DFT results

LaAl4 [I4/mmm, No. 139] | r2SCAN | net moment: 0.00 μB per atom
CsHf6O11N [C2/c] | r2SCAN | net moment: 0.00 μB per atom
BaCa2NTe [P4/mmm] | PBEsol | net moment: 0.00 μB per atom
Co2VO3(PO4) [Cm, No. 8] | r²SCAN+U | net moment: 0.55 μB per atom
MnNb4S8 [P63/mmc, No. 194] | r2SCAN | net moment: 0.29 μB per atom [lab value: saturation moment per atom 0.3231 μB (2H-NbS2 intercalate with 2a x 2a Mn superstructure, single crystal, 2 K, SQUID-VSM magnetometry)]
NaMnIO6 [P312, No. 149] | r²SCAN+U (remark: the magnetic order is undecided) | net moment: 0.33 μB per atom
LaMn3Cr4O12 [Im-3, No. 204] | r2SCAN | net moment: 0.00 μB per atom
Co4Pt5Cu [P4/mmm, No. 123], +1% biaxial strain in the (001) plane | PBEsol | net moment: 0.93 μB per atom
Mn2Cl2BrI [Cm, No. 8], spins parallel | HSE06 | net moment: 1.67 μB per atom
LaCo [P63/mmc, No. 194], +0.5% biaxial strain in the (0001) plane | r2SCAN (remark: doubtful) | net moment: 0.30 μB per atom
CaMnPtGe2 [I-4m2] | r2SCAN | net moment: 0.00 μB per atom
NbNiB [Pnma] | r2SCAN | net moment: 0.00 μB per atom
Li4CoN2 [Immm, No. 71] | r²SCAN+rVV10 | net moment: 0.43 μB per atom
Ti2Si [P63/mmc, No. 194] | r2SCAN | net moment: 0.00 μB per atom
BaFe2H6 (10-11) [P6/mmm, No. 191], 12.3 Å film | PBEsol | net moment: 0.54 μB per atom
Mn3FePd4 [P2/m, No. 10], +1% biaxial strain in the (001) plane, other dimensions held | r2SCAN | net moment: 2.12 μB per atom